First-principles data

Compound, Space group, System, Method, Calculated band-gap energy [eV], experiment
GaNb4S8, F-43m, single point on the r2SCAN geometry, r2SCAN with its own U and V, 0.00, "band gap 0.13 eV (cubic lacunar spinel, single crystal, 300 K, infrared reflectivity)"
Y7Au2Te2, Imm2, -, r²SCAN, 0.00, -
zircon-type scandium orthovanadate, I4_1/amd, -, DD-RSH-CAM, 5.45, "optical gap 3.49 eV (77 K, lowest band of the luminescence excitation spectrum)"
LiSnSe2, Cm, -, HSE, 2.07, -
RhPdAuSn, F-43m, -, HSE, 0.00, -
TiSnSe2S2, P2/m, superlattice with a 2 + 2 repeat, SCAN+rVV10, 0.00, -
UPdSb2, P4/nmm, -, r²SCAN, 0.00, -
SrGeOS2, P2_12_12_1, -, r²SCAN, 3.74, "band gap 3.9 eV (298 K, UV-vis diffuse reflectance)"
Pb2MoWO8, I-4, -, B1WC, 4.19, -
ZnPb2SnTe4, P2/m, -, vdW-DF-cx, 0.00, -
Yb(NH2)2, I4_1/amd, -, HSE, 0.58, -
SrMg2InSn, Fmm2, -, GGA-PBEsol, 0.00, -
BaSrAgBi, F-43m, +1.5% biaxial strain in the (111) plane, SCAN, 0.15, -
CuGa3As2Te2, P-4m2, ε_biax = -0.5% in the (110) plane, r²SCAN, 0.36, -
Ba4SbTe2I, I4/mmm, -, vdW-DF-cx, 0.92, -
TiAu4, I4/m, under uniaxial strain of +1.5% in the [110] direction, GGA-PBEsol, 0.00, -
molybdenum trichloride oxide, P-42_1m, -, HSE, 2.39, -
Hf2AlC, P6_3/mmc, with the lattice vectors of Ta2AlC, r2SCAN+SOC, 0.00, -
Gd2O2Te, I4/mmm, -, HSE, 2.00, -
Ba4Y2Cu5FeO14, Cmmm, -, r²SCAN, 0.00, -
EuYb2SbBr3, P4/mmm, -, r2SCAN+rVV10, 0.00, -
Ag2TeS3, Cc, -, HSE, 2.27, -
LiThAsO, P4/nmm, -, r²SCAN, 0.86, -
silicon(IV) sulfide, Pna2_1, ε_biax = +0.75% in the (001) plane, HISS, 4.75, -